Simulation summary

1. hexagonal B1 Ni4 Zr1 (P6/mmm, hexagonal): DFT (r2SCAN) distance between the nearest nickel and boron atoms 2.01 Å, shortest Ni–Ni distance 2.40 Å, distance between the nearest zirconium and boron atoms 2.77 Å, distance between the nearest zirconium and nickel atoms 2.77 Å
2. hexagonal ordered Ba0.5Ca0.5GaSi (P6_3/mmc, hexagonal): DFT (r2SCAN) bulk elastic modulus 56 GPa
3. IrSbAs (P21/c), electrons: r2SCAN + SOC (remark: The undoped crystal's own electrons and holes change the coefficient by 10 μV/K or more up to 10¹⁹ per cm³ at 900 K, and the second set's often at heavier doping and lower temperature too. Those values hang on the gap, and on giving electrons and holes the same relaxation time. r2SCAN usually makes a gap too narrow. HSE06 gives these bands a gap of 1.22 eV) peak τ-scaled power factor σS²/τ at 300 K 26 ×10¹⁰ W/(m K² s), peak τ-scaled power factor σS²/τ at 600 K 58 ×10¹⁰ W/(m K² s), peak τ-scaled power factor σS²/τ at 900 K 77 ×10¹⁰ W/(m K² s)
4. rhombohedral Hf5 N8 Sc3 (R-3m, rhombohedral): DFT (r2SCAN) second-order elastic constant C11 498 GPa, second-order elastic constant C12 125 GPa, second-order elastic constant C13 140 GPa, second-order elastic constant C33 482 GPa, second-order elastic constant C44 198 GPa, second-order elastic constant C14 -17.9 GPa
5. monoclinic Ag1 Mn1 O8 S2 (C2/m, monoclinic): hybrid DFT (HSE06) computed E_g 1.80 eV
6. orthorhombic Mo1 Nb1 S8 Ta1 Zr1 (Pmm2, orthorhombic): PBEsol+DMFT largest persistent d-electron local moment in the paramagnet 0.345 μB, max. instantaneous d moment 1.762 μB, quasiparticle mass enhancement 1/Z 1.158
7. triclinic Mg1 Mn4 Nb4 O24 Ta4 (P1, triclinic): r2SCAN+U shifted to the HSE06 gap computed energy difference ΔE (absorption onset minus band gap) 0.14 eV, threshold energy for direct absorption of 10 per micrometer 3.56 eV, α at 589 nm (direct transitions only) 2.0 per μm, limiting efficiency of a 0.5-micrometre-thick solar cell based on the direct absorption spectrum 24.1 %
8. FeGe2O4 (Imma): hybrid DFT (HSE06) electronic part of the relative permittivity (ε_el) 5.11, optical refractive index 2.26, birefringence 0.020, normal-incidence reflectivity from ε_∞ 0.150, electronic polarizability α_e 11.4 Å³ per formula unit
9. BeAl2O4 (Pnma): vdW-DF3-opt2 bulk elastic modulus 222 GPa; vs experiment: bulk modulus 242 GPa (high-pressure X-ray diffraction)
10. monoclinic La1 Mg1 O6 Sr1 Ta1 (Pc, monoclinic): DFT (r2SCAN) vibrational contribution to the free energy at 50 K 60 meV/atom, vibrational contribution to the free energy at 100 K 58 meV/atom, vibrational contribution to the free energy at 200 K 48 meV/atom, vibrational contribution to the free energy at 298 K 29 meV/atom, vibrational contribution to the free energy at 600 K -64 meV/atom, vibrational contribution to the free energy at 1000 K -245 meV/atom
11. antiperovskite SrPt3P: DFT (r2SCAN) λ_e-ph 4.08, proportion of the total e-ph coupling strength λ carried by the three lowest-lying branches 87 %, superconducting transition temperature 11 K, superconducting critical temperature T_c (anisotropic calculation) 12 K, McMillan T_c 7.9 K, critical temperature T_c estimated with the Allen–Dynes equation 13 K; vs experiment: superconducting temperature 8.4 K (antiperovskite-based tetragonal)
12. cubic Ag1 Au1 Te1 (F-43m, cubic): DFT (r2SCAN) ε_2^inter(0.5 eV) 21, ε_2^inter(0.75 eV) 29, ε_2^inter(1 eV) 21, ε_2^inter(1.25 eV) 14, ε_2^inter(1.5 eV) 10, ε_2^inter(2 eV) 8.2
13. hexagonal Au1 Bi1 La1 (P6_3/mmc, hexagonal): r2SCAN+rVV10 Fermi-level density of states 0.043 per eV per atom
14. orthorhombic Al1 As1 Se3 Zn3 (C222_1, orthorhombic): DFT (r2SCAN) density 4.81 g/cm3, cohesive energy (E_coh) 3.03 eV/atom
15. Fm-3m Cu(110) on Pbcn Rh2S3(010): r2SCAN+rVV10 minimum interfacial distance 2.19 Å, interface dipole potential step ΔV -1.01 eV
16. tetragonal ordered Rb0.2K0.8Br (I4/mmm, tetragonal): r2SCAN+rVV10 mean Bader effective charge Q_B of Rb 0.82 e, mean Bader effective charge Q_B of K 0.84 e, mean Bader effective charge Q_B of Br -0.84 e